{"formula": "orthorhombic CBrN", "sg": "Pmmn", "case": "at 1.5 GPa", "xc": "r2SCAN+D3(BJ)", "remark": "without LO-TO splitting", "maximum zone-center phonon frequency (no LO-TO splitting) [cm⁻¹]": 2249}
{"formula": "monoclinic N₂O₄", "sg": "P2₁/c", "xc": "r2SCAN+rVV10", "remark": "without LO-TO splitting", "maximum zone-center phonon frequency (no LO-TO splitting) [cm⁻¹]": 1794, "observed": "N2O4 (Im-3): highest zone-centre phonon 1724 cm⁻¹ (Raman)"}
{"formula": "cubic GeSi₇C₈", "sg": "F4̄3m", "xc": "GFN1-xTB (tight binding)", "remark": "without LO-TO splitting", "maximum zone-center phonon frequency (no LO-TO splitting) [cm⁻¹]": 722}
{"formula": "hollandite-type Ru₆BaO₁₂", "xc": "r²SCAN", "remark": "without LO-TO splitting", "maximum zone-center phonon frequency (no LO-TO splitting) [cm⁻¹]": 710}
{"formula": "NiCo3F8", "sg": "P1", "xc": "r2SCAN+U", "remark": "without LO-TO splitting", "maximum zone-center phonon frequency (no LO-TO splitting) [cm⁻¹]": 587}
{"formula": "tetragonal Hg₃SeTe₂", "sg": "I4̄m2", "case": "-2.25% uniaxial strain along [100]", "xc": "Stillinger-Weber (force field)", "remark": "without LO-TO splitting", "maximum zone-center phonon frequency (no LO-TO splitting) [cm⁻¹]": 205}
{"formula": "orthorhombic InScSr₂S₅", "sg": "Cmc2₁", "xc": "r²SCAN", "remark": "without LO-TO splitting", "maximum zone-center phonon frequency (no LO-TO splitting) [cm⁻¹]": 377}
{"formula": "tetragonal VNbO₄", "sg": "I4₁md", "xc": "r2SCAN+U", "remark": "has imaginary modes; without LO-TO splitting", "maximum zone-center phonon frequency (no LO-TO splitting) [cm⁻¹]": 818}
{"formula": "monoclinic SrTeSe₂", "sg": "Pm", "xc": "r2SCAN+rVV10", "remark": "without LO-TO splitting", "maximum zone-center phonon frequency (no LO-TO splitting) [cm⁻¹]": 200}
{"formula": "BiAlTe3", "sg": "P21/m", "xc": "r2SCAN+rVV10", "remark": "without LO-TO splitting", "maximum zone-center phonon frequency (no LO-TO splitting) [cm⁻¹]": 393}
{"formula": "monoclinic WCaO₄", "sg": "P2/c", "xc": "PET-OMAD-S (machine-learned potential)", "remark": "without LO-TO splitting", "maximum zone-center phonon frequency (no LO-TO splitting) [cm⁻¹]": 883, "observed": "WCaO4 (scheelite, I41/a): highest zone-centre phonon 912 cm⁻¹ (single crystal, Raman, Ag mode)"}
{"formula": "rhombohedral CoPtO₂", "sg": "R3̄m", "xc": "PBEsol", "remark": "without LO-TO splitting", "maximum zone-center phonon frequency (no LO-TO splitting) [cm⁻¹]": 711, "observed": "highest zone-centre phonon 728 cm⁻¹ (delafossite, A1g, highest of Raman-active modes only, Raman scattering)"}